First-principles data

With DFT (PBEsol), we obtain for the calcium zinc nitride Ca2ZnN2 (space group I4/mmm, No. 139) an isotropically averaged linear thermal expansion coefficient (TEC) at room temperature of 10.38 10⁻⁶/K, a mean Gruneisen parameter ⟨γ⟩ (300 K) of 1.217, a constant-pressure heat capacity (Cp) at room temperature of 105.25 J/(mol K) and a S_298.15 of 114.75 J/(mol K).

With PET-OMAD-S (machine-learned potential), we obtain for the magnesium cadmium telluride MgCdTe2 (space group P3m1, No. 156) a S_298.15 of 174.00 J/(mol K).

With PET-OMAD-S (machine-learned potential), we obtain for the cesium platinum carbide Cs2PtC2 (space group P-3m1, No. 164) a lowest optical-branch frequency at the BZ center (negative for an imaginary mode) of 26.41 cm⁻¹, an isotropically averaged linear thermal expansion coefficient (TEC) at room temperature of 25.68 10⁻⁶/K, a basal-plane linear expansion coefficient α⊥ at room temperature of 42.42 10⁻⁶/K, an αc at room temperature of -7.796 10⁻⁶/K, a mean Gruneisen parameter ⟨γ⟩ (300 K) of 1.669 and a constant-pressure heat capacity (Cp) at room temperature of 109.20 J/(mol K).

With PBEsol, quasi-harmonic to first order, at constant pressure, with the electrons' part, if any, we obtain for Ni3Si7P10 (space group Cm, No. 8) a constant-pressure heat capacity at room temperature calculated with PBEsol of 414 J/(mol K).

With PET-OMAD-S (machine-learned potential), we obtain for antiperovskite Sc3InB (space group Pm-3m, No. 221) a lowest optical-branch frequency at the BZ center (negative for an imaginary mode) of 108.3 cm⁻¹, an isotropically averaged linear thermal expansion coefficient (TEC) at room temperature of 6.368 10⁻⁶/K, a mean Gruneisen parameter ⟨γ⟩ (300 K) of 0.767, a constant-pressure heat capacity (Cp) at room temperature of 112.70 J/(mol K) and a S_298.15 of 157.60 J/(mol K).

Calculations on the hafnium iridium germanide HfIrGe (space group Pnma, No. 62) (element: Ge) with PBEsol, harmonic, at constant volume yield a vibrational heat capacity at 298 K from PBEsol harmonic phonon calculations of 71.1 J/(mol K).

Calculations on the radium actinium tantalum oxide Ra2AcTaO6 (space group C2/m, No. 12) with PBEsol, harmonic, at constant volume yield a vibrational heat capacity at 298 K from PBEsol harmonic phonon calculations of 214 J/(mol K).

Calculations on TiWRe2 intermetallic (space group Fm-3m, No. 225) with r2SCAN, quasi-harmonic to first order, at constant pressure yield a constant-pressure heat capacity Cp at room temperature computed with the r2SCAN functional of 94.0 J/(mol K).

Calculations on LiAlSi2O6 (space group I-4, No. 82) with r2SCAN+D4, harmonic yield an edge wavenumber ratio ν_high/ν_low for the first gap in the r2SCAN lattice vibration spectrum (1 in the absence of a gap) of 1.09, a DFT-r2SCAN zero point energy of 97.4 meV atom⁻¹, a r²SCAN-calculated S_vib at 298 K of 134 J/(mol K) and a harmonic heat capacity CV at 298 K (r2SCAN) of 154 J/(mol K). Measurements on Li2Al2Si4O12 (spodumene, C2/c) find a heat capacity of 76 cal/(mol K) (298 K). Measurements on LiAlSi2O6 (α spodumene, C2/c) find a standard entropy of 30.9 cal/(mol K) (298 K).

With PET-OMAD-S (machine-learned potential), we obtain for MgCaO2 (space group R-3m) a S_298.15 of 70.32 J/(mol K).

With a learned potential, harmonic, at constant volume, on a structure that the potential relaxed and DFT didn't, we obtain for B33 HfPt a constant-volume heat capacity CV at 298 K (MLIP, harmonic approximation) of 48.6 J/(mol K).

Calculations on Heusler HfPd2Al (space group Fm-3m, No. 225) with DFT (PBEsol) yield a lowest optical-branch frequency at the BZ center (negative for an imaginary mode) of 81.50 cm⁻¹, an isotropically averaged linear thermal expansion coefficient (TEC) at room temperature of 11.75 10⁻⁶/K, a mean Gruneisen parameter ⟨γ⟩ (300 K) of 2.438, a constant-pressure heat capacity (Cp) at room temperature of 99.56 J/(mol K) and a S_298.15 of 164.76 J/(mol K). When it is measured, the linear thermal expansion coefficient is 14 10⁻⁶/K (cubic Heusler, 293 to 723 K, high-temperature powder x-ray diffraction).

With PBEsol+DMFT at 600 K, we obtain for rhombohedral LaNiO3 a DMFT magnetic-ion character of the band-edge states (lesser of the two edge values, 0 if there is no gap or a broad band defines it) of 0.0 % and an electronic heat capacity coefficient by DMFT of 11.5 mJ/(mol K²). As measured, it has a Sommerfeld coefficient of 11.7 mJ/(mol K²) (on a single crystal).

Calculations on ZrCu2Zn intermetallic (space group Fm-3m, No. 225) with DFT (PBEsol) yield a lowest optical-branch frequency at the BZ center (negative for an imaginary mode) of 136.9 cm⁻¹, an isotropically averaged linear thermal expansion coefficient (TEC) at room temperature of 12.68 10⁻⁶/K, a mean Gruneisen parameter ⟨γ⟩ (300 K) of 1.901, a constant-pressure heat capacity (Cp) at room temperature of 98.16 J/(mol K) and a S_298.15 of 143.72 J/(mol K).

With a learned potential, harmonic, at constant volume, on a structure that the potential relaxed and DFT didn't, we obtain for NdC4SeI (space group Pm, No. 6) a constant-volume heat capacity CV at 298 K (MLIP, harmonic approximation) of 106.4 J/(mol K).

With DFT (PBEsol), we obtain for tetragonal barium peroxide (BaO2) a lowest optical-branch frequency at the BZ center (negative for an imaginary mode) of 162.8 cm⁻¹, an isotropically averaged linear thermal expansion coefficient (TEC) at room temperature of 26.82 10⁻⁶/K, a basal-plane linear expansion coefficient α⊥ at room temperature of 36.67 10⁻⁶/K, a mean Gruneisen parameter ⟨γ⟩ (300 K) of 2.867, a constant-pressure heat capacity (Cp) at room temperature of 69.30 J/(mol K) and a S_298.15 of 91.50 J/(mol K). Experiment gives BaO2 (I4/mmm) a heat capacity of 66.9 J/(mol K) (298 K) and a standard entropy of 93.1 J/(mol K) (298 K).

Calculations on cavoite (CaV3O7) with harmonic phonons (r2SCAN+U, with PBEsol+U's Born charges) yield a vibrational contribution to the entropy at T = 298 K from r2SCAN with a Hubbard U correction of 196 J/(mol K), a lowest phonon frequency at cell-doubling wave vectors (r2SCAN+U, negative if imaginary) of 36 cm⁻¹, an ω_upper/ω_lower of the lowest-lying phonon gap (r2SCAN+U, 1 if none) of 1.32, an ω_max(Γ) (r2SCAN+U, no LO-TO splitting) of 1068 cm⁻¹, a frequency of the most unstable phonon mode from r²SCAN+U (negative, or 0 if all modes are stable) of 0 cm⁻¹ and a r2SCAN+U frequency of the lowest zone-center optical mode (imaginary reported as negative) of 60 cm⁻¹.

With DFT (PBEsol), we obtain for the hafnium zirconium carbide Hf3ZrC4 (space group Pm-3m, No. 221) an isotropically averaged linear thermal expansion coefficient (TEC) at room temperature of 5.366 10⁻⁶/K, a mean Gruneisen parameter ⟨γ⟩ (300 K) of 1.596, a constant-pressure heat capacity (Cp) at room temperature of 151.44 J/(mol K) and a S_298.15 of 149.12 J/(mol K).

With a learned potential, quasi-harmonic to first order, at constant pressure, on a structure that the potential relaxed and DFT didn't, we obtain for the potassium phosphide K2P3 (space group Fmmm, No. 69) a constant-pressure heat capacity at room temperature from a machine-learning potential of 117.0 J/(mol K).

With PET-OMAD-S (machine-learned potential), we obtain for LaYRu4Si4 (space group Cmmm) an isotropically averaged linear thermal expansion coefficient (TEC) at room temperature of 6.027 10⁻⁶/K, a mean Gruneisen parameter ⟨γ⟩ (300 K) of 1.122, a constant-pressure heat capacity (Cp) at room temperature of 223.1 J/(mol K) and a S_298.15 of 272.6 J/(mol K).

Calculations on Li7Cr2O6F3 (space group C2/m, No. 12) with a learned potential, quasi-harmonic to first order, at constant pressure, on a structure that the potential relaxed and DFT didn't yield a constant-pressure heat capacity at room temperature from a machine-learning potential of 353 J/(mol K).

Calculations on hexagonal nickel(II) sulfide (NiS) with PET-OMAD-S (machine-learned potential) yield a lowest optical-branch frequency at the BZ center (negative for an imaginary mode) of 97.10 cm⁻¹, an isotropically averaged linear thermal expansion coefficient (TEC) at room temperature of 20.78 10⁻⁶/K, a basal-plane linear expansion coefficient α⊥ at room temperature of -13.05 10⁻⁶/K, an αc at room temperature of 88.46 10⁻⁶/K, a mean Gruneisen parameter ⟨γ⟩ (300 K) of 2.987 and a constant-pressure heat capacity (Cp) at room temperature of 49.10 J/(mol K). In experiments on NiS (R3m), the linear thermal expansion coefficient is 14.5 10⁻⁶/K (295 K). In experiments on NiS (γ, R3m), the heat capacity is 47.1 J/(mol K) (298.15 K).

Calculations on rock-salt zinc oxide (ZnO) (space group Fm-3m, No. 225) (P = 6 GPa) with DFT (PBEsol) yield an isotropically averaged linear thermal expansion coefficient (TEC) at room temperature of 11.06 10⁻⁶/K, a mean Gruneisen parameter ⟨γ⟩ (300 K) of 1.918, a constant-pressure heat capacity (Cp) at room temperature of 43.20 J/(mol K) and a S_298.15 of 45.72 J/(mol K). When ZnO (Fm-3m) is measured, the linear thermal expansion coefficient is 15.9 10⁻⁶/K (nanostructure, 298 K, X-ray powder diffraction). When ZnO (P63mc) at ambient pressure is measured, the Grüneisen parameter is 0.81. When ZnO (hexagonal, P63mc) at ambient pressure is measured, the standard entropy is 44 J/(mol K). When ZnO (zincite, P63mc) at ambient pressure is measured, the heat capacity is 40.25 J/(mol K) (298 K).

Calculations on the nickel manganese oxide Ni2MnO4 (space group Cmmm, No. 65) with PET-OMat, quasi-harmonic to first order, at constant pressure, on a structure that the potential relaxed and DFT didn't yield a constant-pressure heat capacity at room temperature from a machine-learning potential of 135.8 J/(mol K).

Calculations on CsPbBr2Cl (space group Pnma, No. 62) with PBEsol, quasi-harmonic to first order, at constant pressure yield a constant-pressure heat capacity at room temperature calculated with PBEsol of 129.5 J/(mol K).

Calculations on rock-salt thorium mononitride (space group Fm-3m, No. 225) with PBEsol with the coupling to phonons yield a γ of 3.64 mJ/(mol K²). In experiments on it, the Sommerfeld coefficient is 3.12 mJ/(mol K²).

Calculations on the yttrium gold silicide YAu2Si2 (space group I4/mmm, No. 139) with PBEsol, harmonic yield an ω_upper/ω_lower for the first phonon band gap (PBEsol, 1 if none) of 1.65, an E_ZPE from PBEsol phonons of 32.0 meV atom⁻¹ and a harmonic lattice entropy at 298 K from PBEsol phonons of 185.0 J/(mol K).

With DFT (PBEsol), we obtain for InGa3As4 (space group P-4m2) a lowest optical-branch frequency at the BZ center (negative for an imaginary mode) of 50.18 cm⁻¹, an isotropically averaged linear thermal expansion coefficient (TEC) at room temperature of 6.045 10⁻⁶/K, a mean Gruneisen parameter ⟨γ⟩ (300 K) of 0.732, a constant-pressure heat capacity (Cp) at room temperature of 188.08 J/(mol K) and a S_298.15 of 277.28 J/(mol K).

With PBEsol, harmonic, we obtain for CaCu3Co4O12 (space group Im-3) (element: Cu) an ω_upper/ω_lower for the first phonon band gap (PBEsol, 1 if none) of 1.36, an E_ZPE from PBEsol phonons of 70.2 meV atom⁻¹, a harmonic lattice entropy at 298 K from PBEsol phonons of 342 J/(mol K), a phonon band centre of the Cu sublattice (DFT-PBEsol) of 261 cm⁻¹, a mean force constant of Cu (PBEsol) of 331 N/m and a PBEsol rms displacement of Cu along one axis at 0 K of 0.0358 Å.

Calculations on cesium hexafluorogermanate (Cs2GeF6) (space group Fm-3m, No. 225) with r2SCAN+rVV10, quasi-harmonic to first order, at constant pressure yield a constant-pressure heat capacity Cp at room temperature computed with the r2SCAN functional of 200.7 J/(mol K).

Calculations on La3Si3F2 (space group Cmcm, No. 63) (temperature: 300) with PET-OMat, anharmonic (SCPH), at 300 K, on a structure that the potential relaxed and DFT didn't yield an equilibrium volume at room temperature (SCPH, MLIP) of 21.28 A^3/atom and a lattice vibrational entropy at room temperature (SCPH, ML force field) of 252.0 J/(mol K).

With a learned potential, harmonic, at constant volume, on a structure that the potential relaxed and DFT didn't, we obtain for the calcium rhenium oxide CaRe2O6 (space group Pmc21, No. 26) a constant-volume heat capacity CV at 298 K (MLIP, harmonic approximation) of 168.3 J/(mol K).